At the r2SCAN with the coupling to phonons level, molybdenum borocarbide (Mo2BC) (space group Cmcm, no. 63) shows an electronic heat capacity coefficient γel (r2SCAN functional) of 6.65 mJ/(mol K²). In the lab, Mo2BC (Cmcm) shows a Sommerfeld coefficient of 8.48 mJ/(mol K²) (complex orthorhombic, nominal composition).
At the r2SCAN with the coupling to phonons level, γ-TiCu shows an electronic heat capacity coefficient γel (r2SCAN functional) of 3.69 mJ/(mol K²). Measurements on Cu0.5Ti0.5 (alloy, amorphous) find a Sommerfeld coefficient of 4.24 mJ/(mol K²) (melt-spun ribbon, pulse calorimetry).
At the r2SCAN with the coupling to phonons level, AlTi4N3 (space group P6_3/mmc, no. 194) shows an electronic heat capacity coefficient γel (r2SCAN functional) of 2.76 mJ/(mol K²). As measured, it has a Sommerfeld coefficient of 8.08 mJ/(mol K²).
At the r2SCAN with the coupling to phonons level, niobium monoxide (NbO) (space group Pm-3m, no. 221) shows an electronic heat capacity coefficient γel (r2SCAN functional) of 2.47 mJ/(mol K²). When it is measured, the Sommerfeld coefficient is 2.48 mJ/(mol K²) (ordered defect NaCl).
At the r2SCAN with the coupling to phonons level, SrPd2P2 (space group I4/mmm) shows an electronic heat capacity coefficient γel (r2SCAN functional) of 6.39 mJ/(mol K²). In experiments on SrPd2P2 (I4/mmm), the Sommerfeld coefficient is 6.15 mJ/(mol K²) (by low-temperature heat capacity, on a single crystal).
According to r2SCAN with the coupling to phonons, Ti2AlN (space group P63/mmc) has an electronic heat capacity coefficient γel (r2SCAN functional) of 5.51 mJ/(mol K²). Experiment gives it a Sommerfeld coefficient of 5.92 mJ/(mol K²) (MAX phase, low-temperature heat capacity).
According to r2SCAN with the coupling to phonons, Ni3Sn (space group Pmmn) has an electronic heat capacity coefficient γel (r2SCAN functional) of 6.12 mJ/(mol K²). In experiments on Ni3Sn (P63/mmc), the Sommerfeld coefficient is 9 mJ/(mol K²) (from the heat capacity, on a polycrystal).
At the r2SCAN with the coupling to phonons level, Ca2InN (space group Cmcm, no. 63) shows an electronic heat capacity coefficient γel (r2SCAN functional) of 5.22 mJ/(mol K²). In the lab, it shows a Sommerfeld coefficient of 4.24 mJ/(mol K²) (below 1.2 K, from the heat capacity, on a polycrystal).